{"formula": "hexagonal TaS", "sg": "P63/mmc, no. 194", "xc": "DFT (r2SCAN)", "average volume per atom [A^3/atom]": 15.3}
{"formula": "tetragonal Pb2Pd", "sg": "I4/mcm, no. 140", "measured": "volume 22.95 Å³/atom (diffraction)", "xc": "r2SCAN+SOC", "average volume per atom [A^3/atom]": 23.6}
{"formula": "orthorhombic AgNb2", "sg": "Fmmm, no. 69", "xc": "DFT (r2SCAN)", "modulus of elasticity in shear [GPa]": 53.6, "Young's modulus [GPa]": 143, "Poisson's ratio σ": 0.34, "ρ_calc [g/cc]": 9.22, "bulk modulus (K) [GPa]": 148, "Ranganathan–Ostoja-Starzewski anisotropy index": 0.45}
{"formula": "Ca2ScNbSi2O10", "sg": "P-1", "case": "(01-2) surface", "xc": "DFT (r2SCAN)", "surface energy per unit area [J/m^2]": 1.02}